Calculations on MgAgAs-type LuPtSb with PBEsol yield a mean linear thermal expansion coefficient at 300 K of 9.205 10⁻⁶/K, a mean Grüneisen parameter at 300 K of 1.785, a heat capacity at constant pressure at 300 K of 73.68 J/(mol K) and an entropy at 298.15 K of 120.66 J/(mol K).
With PET-OMAD-S (machine-learned potential), we obtain for As4BaCd4Sr in C2/m a mean linear thermal expansion coefficient at 300 K of 15.61 10⁻⁶/K, a mean Grüneisen parameter at 300 K of 1.480, a heat capacity at constant pressure at 300 K of 247.5 J/(mol K) and an entropy at 298.15 K of 430.5 J/(mol K).
When LaSn3 (Pm-3m) is measured, the linear thermal expansion coefficient is 18.8 10⁻⁶/K (293 K). Calculations on L12 LaSn3 in Pm-3m with PET-OMAD-S (machine-learned potential) yield a mean linear thermal expansion coefficient at 300 K of 16.23 10⁻⁶/K, a mean Grüneisen parameter at 300 K of 1.857, a heat capacity at constant pressure at 300 K of 100.96 J/(mol K) and an entropy at 298.15 K of 198.20 J/(mol K).
As measured, Ti (P63/mmc) has a linear thermal expansion coefficient of 8.3 10⁻⁶/K (293 K, selected literature value), a heat capacity of 24.8 J/(mol K) (298 K, commercially pure, grade 2) and a standard entropy of 30.72 J/(mol K) (298 K). As measured, Ti (hcp, P63/mmc) has a Grüneisen parameter of 1.2 (293 K). With PBEsol, we obtain for Ti in Fm-3m a mean linear thermal expansion coefficient at 300 K of 8.009 10⁻⁶/K, a mean Grüneisen parameter at 300 K of 1.110, a heat capacity at constant pressure at 300 K of 25.05 J/(mol K) and an entropy at 298.15 K of 34.74 J/(mol K).